Computed values

Formula; Symmetry; System; Theory; Remark; Result; observed
CrTh2TiN6; R3, No. 146; -; HSE06 hybrid DFT; -; calculated minimum direct energy gap 1.72 eV; -
Ti2AlN; P6_3/mmc, No. 194; -; PET-OMat-S (machine-learned potential); -; enthalpy of formation -1.2 eV/atom; -
Sn2SiGeO8; Immm; +1% biaxial strain in the (001) plane; DFT (PBE); -; average electron effective mass 0.19 m_0; -
β-Si3N4; P6_3/m, No. 176; -; HSE06 hybrid DFT; -; volume per atom 10 Å^3/atom; volume 10.39 Å³/atom (150 K, diffraction)
PdS; P4_2/mmc, No. 131; -; r2SCAN meta-GGA; -; calculated bandgap 0.0 eV; PdS (P42/m): band gap 1.6 eV (approximate, n-type)
LuCuSe2; P2/m; -; r2SCAN+D4; -; calculated bandgap 1.0 eV; -
CaPb3; Pm-3m, No. 221; cell parameters taken from LaPb3; PBE+D3(BJ); without LO-TO splitting; highest optical phonon frequency at Γ 151 cm-1; -
perovskite HgTiO3; R-3c, No. 167; -; DFT-LDA; -; enthalpy of formation -2.2 eV/atom; -